Simulation summary

1. TiAgGa (P6<sub>3</sub>/mmc), biaxial ε<sub>∥</sub> = +1.5%, (0001) plane: SevenNet-0 (machine-learned potential) atomic volume 17.1 Å³/atom
2. TaIrCu (Cmcm): PBEsol average DOS within approximately ±0.2 eV of the Fermi level 0.388 states/eV per atom, G<sub>VRH</sub> 95.75 GPa, VRH-averaged elastic modulus E 254.6 GPa, Voigt-Reuss-Hill Poisson ratio ν<sub>VRH</sub> 0.329, isotropic aggregate V<sub>P</sub> 4.820 km/s, polycrystalline shear wave velocity 2.432 km/s
3. SmTiGe (P4/nmm): r2SCAN titanium electric field gradient (V<sub>zz</sub>) -0.51 ×10²¹ V/m², EFG asymmetry (Ti) 0.00, Ti quadrupolar coupling magnitude 3.05 MHz, highest-frequency Ti NQR line 0.654 MHz, germanium electric field gradient (V<sub>zz</sub>) 2.05 ×10²¹ V/m², EFG asymmetry (Ge) 0.00
4. TaB<sub>2</sub>(10-12) contact on CuAlS<sub>2</sub>(110): r²SCAN+rVV10 with HSE06 band edges (remark: this method failed a lab check: a barrier's change between two metals on one substrate) n-type barrier height 1.46 eV, p-type barrier height 1.68 eV
5. Rb2TlPuCl6 (P21/c): r²SCAN+U 5f orbital population per Pu atom (occupied states) 5.2, occupied Pu 5f band centre relative to the VBM -0.54 eV, 3p orbital population per Cl atom (occupied states) 5.5, occupied Cl 3p band centre relative to the VBM -2.65 eV
6. BaRh4P2 (P42/mnm): r2SCAN barium electric field gradient (V<sub>zz</sub>) -12.2 ×10²¹ V/m², EFG asymmetry (Ba) 0.88, Ba quadrupolar coupling magnitude 69.4 MHz, highest-frequency Ba NQR line 38.9 MHz, rhodium electric field gradient (V<sub>zz</sub>) -4.82 ×10²¹ V/m², EFG asymmetry (Rh) 0.60
7. CuAlF4 (P-43m): SevenNet-l3i5 (machine-learned potential) atomic volume 14.3 Å³/atom
8. ScAg<sub>3</sub>As<sub>2</sub>O<sub>8</sub> (C2/m), +3% uniaxial deformation along [010], cell otherwise fixed: B3PW91 computed band gap 2.94 eV
9. C<sub>10</sub>H<sub>10</sub>Cl<sub>6</sub>OZr (P-1): r²SCAN+rVV10 zirconium electric field gradient (V<sub>zz</sub>) -7.40 ×10²¹ V/m², EFG asymmetry (Zr) 0.49, Zr quadrupolar coupling magnitude 31.5 MHz, highest-frequency Zr NQR line 9.05 MHz, oxygen electric field gradient (V<sub>zz</sub>) -13.3 ×10²¹ V/m², EFG asymmetry (O) 0.60
10. InF<sub>3</sub>(01-12) on hexagonal MoS<sub>2</sub>(0001): r²SCAN+rVV10 with HSE06 band edges E<sub>v</sub>(InF<sub>3</sub>) - E<sub>v</sub>(MoS<sub>2</sub>) -4.79 eV, E<sub>c</sub>(InF<sub>3</sub>) - E<sub>c</sub>(MoS<sub>2</sub>) 0.203 eV
11. HfSn<sub>2</sub>SiO<sub>8</sub> (Cmm2): HSE06 computed minimum direct band gap 3.874 eV
12. TlPrTe<sub>2</sub> (R-3m): HSE06 intrinsic conductivity normalised by the relaxation time τ at 600 K 0.00064 ×10¹⁸ per Ω m s, intrinsic conductivity normalised by the relaxation time τ at 900 K 0.024 ×10¹⁸ per Ω m s
13. molybdite (MoO<sub>3</sub>): r²SCAN+rVV10 shifted to the HSE06 gap refractive index extrapolated to infinite wavelength 2.32, electronic dielectric constant 5.38, index of refraction at 589 nm 2.41, double refraction at long wavelengths 0.113, Δn at 589 nm 0.116, constringence 20; vs experiment: refractive index 2.3, electronic permittivity 5.31
14. HfNbMnFe (F-43m): SG4 wavenumber of the lowest-lying optical phonon at the Brillouin zone centre (negative if imaginary) 197.3 cm-1
15. GaFeF5 (No. 12): r²SCAN+U maximum local spin magnetic moment μ<sub>spin</sub> within a sphere 3.41 μ_B
16. orthorhombic GeSe: r²SCAN+rVV10 bulk modulus 29 GPa; vs experiment: bulk modulus 37.9 GPa
17. Sc<sub>3</sub>As<sub>2</sub>S (Immm), P = 20 GPa: PBEsol wavenumber of the lowest-lying optical phonon at the Brillouin zone centre (negative if imaginary) 108.6 cm-1
18. Au2BeGeSe4 (Ama2), cell parameters taken from BeAg2GeSe4: r2SCAN average DOS within approximately ±0.4 eV of the Fermi level 0.370 states/eV per atom
19. Zn<sub>2</sub>VO<sub>3</sub>(PO<sub>4</sub>) (Cm): r2SCAN single-crystal elastic constant C46 -17.7 GPa
20. FePt<sub>2</sub>Cu (I4/mmm): r2SCAN real part of the dielectric function at 633 nm -1.6, ε″(633 nm) 35
21. NaBa<sub>3</sub>BiO<sub>6</sub> (R-3c), holes: r²SCAN with spin–orbit coupling Seebeck coefficient S at T = 900 K and doping concentration 1e+18 cm⁻³ 831 μV/K, Seebeck coefficient S at T = 900 K and doping concentration 1e+19 cm⁻³ 632 μV/K, Seebeck coefficient S at T = 900 K and doping concentration 1e+20 cm⁻³ 434 μV/K, Seebeck coefficient S at T = 900 K and doping concentration 1e+21 cm⁻³ 239 μV/K
22. VPt<sub>6</sub>Al (P4/mmm): r2SCAN mean V Bader volume 9.0 Å³, mean Pt Bader volume 17.3 Å³, mean Al Bader volume 5.3 Å³
23. PdCl<sub>2</sub> (P2<sub>1</sub>/c): r2SCAN bulk modulus 18 GPa
24. MgLaNi2Ge2 (P-3m1), on the lattice of MgLaNi2Si2: PBEsol intrinsic resistivity at 300 K 52.4 μΩ·cm